Task: estimate the DFT (PBE) result for orthorhombic intermetallic TaOs (space group Cmcm, no. 63).
Answer: formation energy per atom -0.2 eV per atom

Q: What does DFT (PBEsol) give for LaY2Co2 (space group R-3m)?
A: The formation energy per atom is -0.1 eV per atom.

Task: estimate the DFT (PBE) result for tetragonal lithium tin antimonide (Li₄SnSb₃) (space group P4/mmm, no. 123).
Answer: formation energy per atom -0.4 eV per atom

Task: estimate the r²SCAN+rVV10 result for cubic cesium chromium titanium nitride (Cs₂CrTiN₄) (space group F4̄3m, no. 216).
Answer: formation energy per atom -0.9 eV per atom

Q: What does PBE0 give for cubic KIF₆ (space group Fm3̄m, no. 225)?
A: The formation energy per atom is -1.9 eV per atom.

Task: estimate the optB86b-vdW result for hexagonal NbSeCl (space group P6₃mc, no. 186).
Answer: formation energy per atom -1.2 eV per atom

Q: What does r2SCAN meta-GGA give for Hf2ZrS (space group R3m)?
A: The formation energy per atom is -0.8 eV per atom.

Task: estimate the r²SCAN+D3(BJ) result for NaCl-type MgTe.
Answer: formation energy per atom -1.0 eV per atom
In experiments on MgTe (phase not stated), the formation enthalpy is -50 kcal/mol (298 K).

Task: estimate the r2SCAN meta-GGA result for rhombohedral barium gold antimonide (BaAu₄Sb₂) (space group R3̄m, no. 166).
Answer: formation energy per atom -0.4 eV per atom

Q: What does r2SCAN meta-GGA give for rhombohedral Li₄GeSi (space group R3m, no. 160)?
A: The formation energy per atom is -0.3 eV per atom.

Task: estimate the r²SCAN+rVV10 result for Ba4SbAsO (space group I4mm).
Answer: formation energy per atom -1.8 eV per atom

Task: estimate the HSEsol result for rock-salt CaS.
Answer: formation energy per atom -2.4 eV per atom
As measured, CaS (Fm-3m) has a formation enthalpy of -480 kJ/mol (298 K).